For aluminum, the atomic electron affinity is 42 kJ/mol. The atomic electron affinity of silicon is 134 kJ/mol. Phosphorus has an atomic electron affinity of 72 kJ/mol. For sulfur, the atomic electron affinity is 200 kJ/mol. What is the atomic electron affinity of chlorine? It is 349 kJ/mol. The atomic electron affinity of argon is not positive, as its atom forms no stable anion. What is the atomic electron affinity of potassium? It is 48 kJ/mol. In the gas phase, calcium has an atomic electron affinity of 2.4 kJ/mol as a free atom. For scandium, the atomic electron affinity is 17 kJ/mol. Titanium's atomic electron affinity is 7.3 kJ/mol.